Computed values

We ran DFT (r2SCAN) on Ca₄TiN₄ (P-1, triclinic) and found that its pressure coefficient of the band gap dE_g/dP is 23.9 meV/GPa, its calculated band gap volume deformation potential is -2.28 eV, its calculated direct-gap volume deformation potential a_V is -2.87 eV and its inverse volume compressibility is 95.4 GPa.
We ran HSE06+SOC on conduction-band electrons in AgCuGeSe₃ (Cc, monoclinic) and found that its maximum power factor divided by relaxation time at room temperature is 2.4 ×10¹⁰ W/(m K² s), its maximum power factor divided by relaxation time at 600 K is 8.9 ×10¹⁰ W/(m K² s) and its maximum power factor divided by relaxation time at 900 K is 17 ×10¹⁰ W/(m K² s).
We ran DFT (r2SCAN) on YPt₄Ga₂Al (R-3m, rhombohedral) and found that its mean Bader atomic volume of yttrium is 14.9 Å3, its mean Bader atomic volume of platinum is 22.6 Å3, its mean Bader atomic volume of gallium is 12.5 Å3 and its mean Bader atomic volume of aluminum is 4.4 Å3.
When HfNiZn₁₁ (C2/m, monoclinic) is calculated with DFT (r2SCAN), the interband ε_2 at 0.5 eV is 83, the interband ε_2 at 0.75 eV is 64, the interband ε_2 at 1 eV is 43, the interband ε_2 at 1.25 eV is 29, the interband ε_2 at 1.5 eV is 20 and the interband ε_2 at 2 eV is 21.
We ran DFT (r2SCAN) on NiZn₆ (Cmcm, orthorhombic) and found that its formation energy is -0.11 eV/atom.
When Ba3PtO6 (C2/m) is calculated with DFT (r2SCAN), the shortest Pt–O distance is 1.94 Å and the shortest Ba–O distance is 2.54 Å.
When YTaO₄ (P2₁/c, monoclinic) is calculated with DFT (r2SCAN), the root-mean-square displacement of oxygen atoms along a at 298 K is 0.084 Å, the O rms displacement from equilibrium along b, ⟨u_b²⟩^(1/2), at 298 K is 0.082 Å and the root mean square atomic displacement (O, ∥ c, 298 K) is 0.076 Å.
When Ti₄AlC₃ (P6₃/mmc, hexagonal) is calculated with DFT (r2SCAN), the mean atomic volume is 12.1 Å^3/atom.
When KSbP₂S₆ (P2₁, monoclinic) is calculated with DFT (r2SCAN), the bulk/shear modulus ratio is 1.71, the longitudinal wave velocity is 3.13 km/s, the transverse elastic wave velocity v_t is 1.79 km/s, the Debye sound velocity v_D is 1.99 km/s, the Debye temp. is 201 K and the theoretical minimum κ_L is 0.43 W/(m K).
We ran r2SCAN+rVV10 on ordered Hg₀.₅Zn₀.₅Te (Pmc2₁, orthorhombic) and found that its formation energy is -0.34 eV/atom.
When Cd₃Ga₃Te₂SeI₃ (P31m, trigonal) is calculated with rVV10, the bulk modulus K is 23 GPa.
We ran DFT (r2SCAN) on Sc₄Pd₂AgGa (R-3m, rhombohedral) and found that its absorption cross section per unit volume of a small sphere in water from 400 to 700 nm is 24 μm²/μm³ and its absorption cross section per unit volume of a small sphere in water from 700 to 1350 nm is 10 μm²/μm³.
We ran DFT (r2SCAN) on FeZn₃Te₄ (P-42m, tetragonal) and found that its formation energy is -0.40 eV/atom.
We ran r2SCAN+rVV10 on Rb2Mg2SeS2 (C2/m) and found that its rubidium electric field gradient (V_zz) is 6.10 ×10²¹ V/m², its asymmetry parameter of the electric field gradient at Rb is 0.56, its Rb quadrupolar coupling constant C_Q (absolute value) is 19.7 MHz, its highest Rb NQR frequency is 10.3 MHz, its magnesium electric field gradient (V_zz) is 0.72 ×10²¹ V/m² and its asymmetry parameter of the electric field gradient at Mg is 0.62.
We ran r2SCAN+U on BiCr₂SbO₈ (Cmmm, orthorhombic) and found that its effective mass of holes in the a direction is 5.2 m_0, its hole eff. mass (c direction) is 6.7 m_0 and its hole effective mass along the b axis is 14 m_0.
When Tl₃Cd₂PaSe₆ (C2/m, monoclinic) is calculated with r2SCAN+rVV10, the average partial charge on thallium by Bader partitioning is 0.55 e, the average partial charge on cadmium by Bader partitioning is 0.89 e, the average partial charge on protactinium by Bader partitioning is 2.17 e and the average partial charge on selenium by Bader partitioning is -0.94 e.
We ran r2SCAN+SOC on conduction-band electrons in YAgSeS (P2₁, monoclinic) and found that its 600 K Seebeck coefficient when doped to 1e+18 carriers per cubic centimeter is -501 μV/K, its 600 K Seebeck coefficient when doped to 1e+19 carriers per cubic centimeter is -308 μV/K, its 600 K Seebeck coefficient when doped to 1e+20 carriers per cubic centimeter is -150 μV/K and its 600 K Seebeck coefficient when doped to 1e+21 carriers per cubic centimeter is -99 μV/K.
When Ba₂ZnSbAs (P2₁/m, monoclinic) is calculated with r2SCAN+rVV10 and r2SCAN, the Fröhlich coupling constant α for holes is 0.871, the h⁺ polaron binding energy is 14 meV, the effective mass of the hole polaron is 0.27 m_0 and the average energy of the polar longitudinal-optic modes is 17 meV.
We ran r2SCAN+SOC on Cu2MgSiSe2S2 (C2) and found that its undoped electrical conductivity over relaxation time along the best-conducting direction at 900 K is 0.00026 ×10¹⁸ per Ω m s, its undoped conductivity-to-relaxation-time ratio in the second most conductive principal direction at 900 K is 0.00025 ×10¹⁸ per Ω m s and its σ/τ (no doping, third principal direction, T = 900 K) is 0.00022 ×10¹⁸ per Ω m s.
We ran r2SCAN+rVV10 on θ-Al₂O₃ (C2/m, monoclinic) and found that its mean atomic volume is 9.3 Å^3/atom. In the lab, it shows a volume of 9.37 Å³/atom (diffraction).
When BaLa2CoO5 (Immm) is calculated with r2SCAN+U, the modulus of rigidity (G) is 49.9 GPa, the Young's modulus of elasticity is 132 GPa, the Poisson's ratio ν is 0.32, the density is 6.55 g cm⁻³, the inverse volume compressibility is 120 GPa and the universal anisotropic index is 0.94.
We ran DFT (PBEsol) on NbMo₃Co₃ (P-6m2, hexagonal) and found that its average DOS within approximately ±0.2 eV of the Fermi level is 0.978 states/eV per atom.
We ran r2SCAN and r2SCAN+rVV10 on ordered Mg₀.₅Zn₀.₅Te (Pmn2₁, orthorhombic) (remark: signs depend on the cell's orientation) and found that its electronic contribution to the Pockels coefficient r33 is 2.98 pm/V, its electronic contribution to the Pockels coefficient r13 is -1.44 pm/V, its electronic contribution to the Pockels coefficient r51 is -1.41 pm/V, its electronic contribution to the Pockels coefficient r23 is -1.19 pm/V and its electronic contribution to the Pockels coefficient r42 is -1.14 pm/V.
We ran r2SCAN+SOC on Ti₂VCo₃ (P-3m1, trigonal) and found that its titanium orbital moment m_orb for S ∥ c is -0.011 μB, its vanadium orbital moment m_orb for S ∥ c is -0.006 μB and its orbital moment per Ti atom (M ∥ a) is -0.010 μB.